r²SCAN gives I10NiSr6 (space group P-1) a ρ_calc of 3.95 g/cc, an energy above the convex hull of competing phases of 153 meV atom⁻¹ and a cohesive energy of the solid of 3.23 eV atom⁻¹.
r2SCAN+rVV10 gives Ga2GeS4 (space group P2) an average volume per atom of 21.8 Å^3/atom.
r2SCAN+rVV10 predicts that BaBiRb (space group P-62m) has a net magnetic moment μ of 0.00 μB per atom.
rev-vdW-DF2 predicts that CdHfRb2Se4 (space group P-6m2) has an average volume per atom of 34.5 Å^3/atom.
GGA-PBEsol predicts that vacancy-ordered double perovskite Cs2I6Te (under an applied pressure of 0.5 GPa) has a lowest Γ-point phonon frequency excluding acoustic modes (imaginary reported as negative) of 13.80 cm-1.
r2SCAN0 gives BeThF6 (space group Fm-3m) a formation energy from the elements of -3.98 eV atom⁻¹.
In experiments on BO4Ta (I41/amd), the volume is 8.82 Å³/atom (diffraction). r2SCAN+rVV10 gives BO4Ta (space group I4_1/a) an average volume per atom of 8.1 Å^3/atom.
r2SCAN with spin-orbit coupling in second variation gives Ba2MnO6Te (space group Fm-3m) a r2SCAN m_orb at the site with the largest local moment of 0.000 μB.
r2SCAN+rVV10 gives AuLiO2 (space group C2/m) a ρ_calc of 8.89 g/cc, an energy above the convex hull of competing phases of 79 meV atom⁻¹ and a cohesive energy of the solid of 3.75 eV atom⁻¹.
GGA-PBEsol gives Ge2TaZr (space group P4/mmm) (remark: without LO-TO splitting) a highest phonon wavenumber at q = 0 (without LO–TO splitting) of 290 cm-1.
LDA+SOC gives antifluorite Li2Se (space group Fm-3m) (+1% biaxial strain in the (001) plane) a hole conductivity effective mass (directional harmonic mean) of 0.539 m_0.
r²SCAN predicts that F6HfRb2 (space group C2/c) has a net magnetic moment μ of 0.00 μB per atom.
r2SCAN+D4 gives NbOBr2 (space group P-1) a formation energy from the elements of -1.80 eV atom⁻¹.
r²SCAN gives AsCuO4Pb (space group P-1) a net magnetic moment μ of 0.00 μB per atom.
r2SCAN+U predicts that CoLiO4V (space group Imma) has a formation energy from the elements of -2.14 eV atom⁻¹.
In the lab, Lu (P63/mmc) shows a volume of 29.50 Å³/atom (diffraction). PET-MAD-S 1.6 (machine-learned potential) gives Lu (space group P6_3/mmc) an average volume per atom of 28.1 Å^3/atom.